With r2SCAN meta-GGA, we obtain for LaCu3Cr4O12 (Im-3) a formation enthalpy of -2.02 eV per atom.
Calculations on the barium gold iodide BaAuI6 (#2) with r2SCAN+rVV10 yield a ħω_p of 2.55 eV, a r.m.s. Fermi speed of 7.36 ×10⁵ m/s, a product of resistivity and mean free path of 73.9 ×10⁻¹⁶ Ω m², a minimum plasma energy ħω_p of 0.51 eV, a largest principal plasma frequency of 4.32 eV and an electrical resistivity times electron mean free path (ρ·λ) for transport along the best axis of 29.0 ×10⁻¹⁶ Ω m².
With r2SCAN meta-GGA, we obtain for the (100) surface of delta′-SrSiO3 (P21/c) (ending in O over O and Si) a surface energy γ of 0.85 J/m².
With r2SCAN+rVV10, we obtain for the niobium molybdenum oxide NbMo3O8 (#1) a theoretical density of 6.34 g/cm³, a formation energy with respect to competing phases of 27 meV/atom, a cohesive energy (E_coh) of 6.28 eV per atom and a DOS at the Fermi level of 0.19 per eV per atom.
With DFT (PBEsol), we obtain for the Ti-Mo-Al compound Ti2MoAl5 (#139) a softest optical mode frequency at q = 0 (negative if unstable) of 149.2 cm-1.
With r2SCAN+rVV10, we obtain for the silver tin telluride Ag3SnTe4 (#121) a CIE 1976 lightness of 53, a CIE 1976 a* coordinate of 5, a color parameter b* of -7 and a C* value in CIELAB color space of 9.
With r2SCAN and r2SCAN+rVV10, we obtain for Ge3Sb2O9 (#176) a static dielectric constant ε0 of 8.3.
With r2SCAN meta-GGA, we obtain for CrRh3Ir12 (P4/mmm) a mean Bader effective charge QB of Cr of 1.15 e, a mean Bader effective charge QB of Rh of 0.16 e and a mean Bader effective charge QB of Ir of -0.14 e.
Calculations on PbCuAsO4 (#2) (at 300 kelvin) with r2SCAN meta-GGA yield a median heat-carrier speed in the most thermally conductive direction of 1.7 km/s and a median relaxation time of heat-carrying phonons along the highest-κ direction of 14 ps.
Calculations on the V-Rh-Pt compound V2Rh6Pt (#12) with r2SCAN meta-GGA yield a DOS at the Fermi level of 1.08 per eV per atom.
With r2SCAN+rVV10 with HSE06 band edges, we obtain for interstitial W in 2H-WTe2 (P63/mmc) an unpaired-electron count n_unp at a net charge of +1 of 1.
With r2SCAN meta-GGA, we obtain for the calcium gold aluminum silicide CaAu2AlSi (#119) a ρλ along the worst axis of 15.9 ×10⁻¹⁶ Ω m².
Calculations on the Hf-V-Ru compound HfV3Ru4 (#123) with DFT (PBEsol) yield a softest optical mode frequency at q = 0 (negative if unstable) of 119.8 cm-1.
Calculations on amorphous Ge22S78 with r2SCAN with HSE06's shift (remark: a learned potential made the glass) yield a refractive index at 1550 nm of 2.012.
Calculations on Hf(0001) in contact with LaScO3(100) (orthorhombic perovskite structure) with r2SCAN+rVV10 (remark: this method failed a lab check: a work of adhesion's change between two substrates) yield a work of separation of 2.16 J/m², a Wad (capped at 2γ_metal) of 2.16 J/m² and a contact angle (CA) of 90 deg.
With r2SCAN meta-GGA, we obtain for La3TiAl8 (R3m) a net magnetic moment μ of 0.14 Bohr magnetons per atom.
Calculations on electrons in the conduction band of CuAu-ordered Ga2AsP with r2SCAN + SOC yield a S at carrier concentration 1e+18 cm⁻³ and T = 600 K of -588 μV/K, a S at carrier concentration 1e+19 cm⁻³ and T = 600 K of -394 μV/K, a S at carrier concentration 1e+20 cm⁻³ and T = 600 K of -224 μV/K and a S at carrier concentration 1e+21 cm⁻³ and T = 600 K of -91 μV/K.
With r2SCAN meta-GGA, we obtain for TaCo (P63/mmc) a formation enthalpy of -0.11 eV per atom.
With r2SCAN with HSE06 band edges, we obtain for the ZnSe(001)–La interface (remark: this method failed a lab check: a barrier's change between two contacts on one III–V crystal; this method failed a lab check: a barrier's change between two nitrides or other such compounds on Si or Ge) a ΦBn of 0.391 eV and a ΦBp of 1.90 eV.
Calculations on a neutral N interstitial in Fe2CoGa (P4/mmm) (32-atom cell) with PBEsol+DMFT yield a largest screened d-shell local moment in the paramagnetic phase of 2.069 μB and a maximum instantaneous local moment of a d shell of 2.463 μB.
With r2SCAN meta-GGA, we obtain for the Nb-Mn-Ir compound NbMnIr2 (#123) a 4d orbital population per Nb atom (occupied states) of 4.2, an occupied Nb 4d band center relative to the Fermi level of -3.69 eV, a 3d orbital population per Mn atom (occupied states) of 5.6, an occupied Mn 3d band center relative to the Fermi level of -2.83 eV, a 5d orbital population per Ir atom (occupied states) of 8.0 and an occupied Ir 5d band center relative to the Fermi level of -3.53 eV.
With r2SCAN meta-GGA, we obtain for recoil-free γ-ray resonance absorption by tin-119 in Mg-Ni-Sn compound Mg14NiSn (#187) a Sn isomer shift δ (vs. CaSnO3 or SnO2) of 2.21 mm/s and a QS(Sn) of -0.12 mm/s.
Calculations on RbP3O8 (#147) with r2SCAN meta-GGA yield an energy above the hull (EAH) of 0.0 meV/atom, a cohesive energy (E_coh) of 5.06 eV per atom and a theoretical density of 3.26 g/cm³.
With r2SCAN meta-GGA, we obtain for the yttrium scandium gallium nitride YSc2GaN4 (#65) ((001) in-plane biaxial strain of -2.4%, no out-of-plane cell relaxation) a softest optical mode frequency at q = 0 (negative if unstable) of 115.3 cm-1.
With HSE06 + SOC, we obtain for holes in calcium tungsten oxide Ca3WO6 (#12) (remark: The holes are so heavy that they may hop rather than move in bands, which the calculation assumes) a S at carrier concentration 1e+18 cm⁻³ and T = 600 K of 857 μV/K, a S at carrier concentration 1e+19 cm⁻³ and T = 600 K of 659 μV/K, a S at carrier concentration 1e+20 cm⁻³ and T = 600 K of 460 μV/K and a S at carrier concentration 1e+21 cm⁻³ and T = 600 K of 261 μV/K.
Calculations on the Nb2CP MAX phase (11-20) surface (6.5 Å thick layer) with DFT (PBEsol) yield a workfunction of 4.15 eV.
With r2SCAN meta-GGA, we obtain for amorphous Fe0.65Ta0.18Si0.17 alloy (remark: a learned potential made the glass) a density (d) of 9.483 g/cm³, a mean coordination number of 12.475, a mean nearest-neighbour bond distance of 2.641 Å and a formation energy E_f of -0.042 eV per atom.
Calculations on Zn3Ga10As4Te12 (P-43n) with r2SCAN+rVV10 yield a shear elastic modulus of 29 GPa and a tensile modulus of 71 GPa.
Calculations on CuAu-ordered CuInS2 (+0.5% (001) biaxial strain) with HSE06 hybrid DFT yield a mean atomic volume of 21.6 Å^3/atom. Measurements on unstrained CuInS2 (I-42d) find a volume of 21.20 Å³/atom (diffraction).
With r2SCAN meta-GGA, we obtain for the lanthanum gallium silicide La4Ga2Si5 (#10) a NN Si–Si separation of 2.40 Å, a NN Ga–Ga separation of 2.43 Å and a closest La–Si contact distance of 3.12 Å.
With r2SCAN+rVV10, we obtain for the cesium silver copper chloride Cs3AgCu2Cl8 (#12) a closest Cu–Cl contact distance of 2.16 Å, a closest Ag–Cl contact distance of 2.60 Å and a closest Cs–Cl contact distance of 3.30 Å.
With r2SCAN meta-GGA, we obtain for GdNbSiN4 (#15) a theoretical density of 5.77 g/cm³, a formation energy with respect to competing phases of 78 meV/atom and a cohesive energy (E_coh) of 6.25 eV per atom.